{"formula": "HgIn2GeN4", "sg": "I-42m", "xc": "hybrid DFT (HSE06)", "theoretical band gap E_g [eV]": 0.65}
{"formula": "kesterite Ag2ZnGeS4", "sg": "I-4", "expt.": "Ag2ZnGeS4 (phase not stated): band gap = 2.5 eV (powder)", "xc": "HISS", "theoretical band gap E_g [eV]": 2.83}
{"formula": "Au₂TiF₆", "sg": "P3̄1m", "case": "on the lattice of Ag2TiF6", "xc": "MS2", "theoretical band gap E_g [eV]": 0.65}
{"formula": "Tl₄YNp₃Se₈", "sg": "R3̄m", "xc": "r²SCAN+rVV10", "theoretical band gap E_g [eV]": 0.94}
{"formula": "Rb₃Te₂S", "sg": "P6̄2m", "xc": "hybrid DFT (HSE06)", "theoretical band gap E_g [eV]": 1.18}
{"formula": "PtTl₂F₆", "sg": "P3̄m1", "case": "-1.5% uniaxial strain along [1-100]", "xc": "hybrid DFT (HSE06)", "theoretical band gap E_g [eV]": 3.82}
{"formula": "strontium fluorotitanate", "sg": "R3̄", "xc": "hybrid DFT (HSE06)", "theoretical band gap E_g [eV]": 7.24}
{"formula": "CoSbSe", "sg": "P2₁3", "xc": "DFT (r2SCAN)", "theoretical band gap E_g [eV]": 0.71}
{"formula": "Ni₃ZnO₇", "sg": "R3̄", "case": "+1% biaxial strain in the (0001) plane", "xc": "hybrid DFT (HSE06)", "theoretical band gap E_g [eV]": 2.58}
{"formula": "iron(II) carbonate", "sg": "C2/c", "xc": "GW (G0W0 from HSE06)", "theoretical band gap E_g [eV]": 5.21}
{"formula": "6R-plumbous iodide", "sg": "R3̄m", "expt.": "PbI2 (P-3m1): band gap = 2.32 eV (298 K, direct)", "xc": "r²SCAN+rVV10", "theoretical band gap E_g [eV]": 2.61}
{"formula": "Ba₃Ge₂B₆O₁₆", "sg": "P1̄", "xc": "hybrid DFT (HSE06)", "theoretical band gap E_g [eV]": 6.25}
{"formula": "Na₃BiO₄", "sg": "P2/c", "expt.": "band gap = 2.61 eV (monoclinic, powder)", "xc": "DFT (r2SCAN)", "theoretical band gap E_g [eV]": 1.66}
{"formula": "CaGa₂.₅Al₁.₅O₇", "sg": "C2/c", "case": "random substitutional alloy", "xc": "hybrid DFT (HSE06)", "theoretical band gap E_g [eV]": 4.91}
{"formula": "beta-Ga2O3", "sg": "C2/m", "expt.": "band gap = 4.9 eV (monoclinic)", "xc": "RS-DDH", "theoretical band gap E_g [eV]": 4.77}
{"formula": "CoMnFeS4", "sg": "P4122", "xc": "DFT (r2SCAN)", "theoretical band gap E_g [eV]": 0.00}
{"formula": "Cu₆Fe₂SnS₈", "sg": "P4̄m2", "xc": "hybrid DFT (HSE06)", "theoretical band gap E_g [eV]": 1.04}
{"formula": "Sr₂CaV₂O₈", "sg": "R3̄m", "xc": "hybrid DFT (HSE06)", "theoretical band gap E_g [eV]": 5.24}
{"formula": "YRuIr", "sg": "Imma", "xc": "DFT-PBEsol", "theoretical band gap E_g [eV]": 0.00}
{"formula": "Co2Si(P2O7)2", "sg": "C2/c", "xc": "hybrid DFT (HSE06)", "theoretical band gap E_g [eV]": 4.92}
{"formula": "Cu₃AgCl₄", "sg": "I4̄2m", "case": "+1.6% biaxial strain in the (001) plane", "xc": "hybrid DFT (HSE06)", "theoretical band gap E_g [eV]": 2.16}
{"formula": "Sc₃CuSiSe₇", "sg": "P6₃", "xc": "DFT-PBEsol", "theoretical band gap E_g [eV]": 1.17}
{"formula": "ScGeSbO₆", "sg": "P4₂nm", "xc": "DFT (r2SCAN)", "theoretical band gap E_g [eV]": 2.68}
{"formula": "ordered Cd₀.₅Zn₀.₅Se", "sg": "Pmn2₁", "expt.": "Cd0.5Zn0.5Se (alloy, F-43m): band gap = 2.1 eV (experimental value quoted from Adachi's 2009 compilation)", "xc": "r²SCAN+rVV10", "theoretical band gap E_g [eV]": 1.32}